{"formula": "Nb10Se40I3 (P4/mcc, 106 atoms per cell, 300 K, diffraction)", "source": "experimental", "cell volume V [Å³]": 2858}
{"formula": "CdS (wurtzite, P63mc, 4 atoms per cell, 300 K)", "source": "experimental", "cell volume V [Å³]": 99.56}
{"formula": "C4H2CrO4P (Cmce, 96 atoms per cell, 123 K, diffraction)", "source": "experimental", "cell volume V [Å³]": 1381}
{"formula": "C5H4O3NBr (Pna21, Z = 4, 295 K, diffraction)", "source": "experimental", "cell volume V [Å³]": 675.4}
{"formula": "Cs2TiCl6 (K2PtCl6 type (J1_1), Fm-3m, 36 atoms per cell)", "source": "experimental", "cell volume V [Å³]": 1074}
{"formula": "ZnH12S2O12 (P-1, Z = 1, diffraction)", "source": "experimental", "cell volume V [Å³]": 288.7}
{"formula": "Th2Cu (C16, I4/mcm, 12 atoms per cell)", "source": "experimental", "cell volume V [Å³]": 312}
{"formula": "AgH8C4N8F (P-1, 44 atoms per cell, diffraction)", "source": "experimental", "cell volume V [Å³]": 444.5}
{"formula": "CeSiIr (P213, 12 atoms per cell, diffraction)", "source": "experimental", "cell volume V [Å³]": 249}
{"formula": "PtSb (P63/mmc, 4 atoms per cell)", "source": "experimental", "cell volume V [Å³]": 81.06}
{"formula": "AlH12N3F6 (Aea2, 88 atoms per cell, diffraction)", "source": "experimental", "cell volume V [Å³]": 714.5}
{"formula": "Na8SnSb4 (Fd-3m, Z = 8, diffraction)", "source": "experimental", "cell volume V [Å³]": 3252}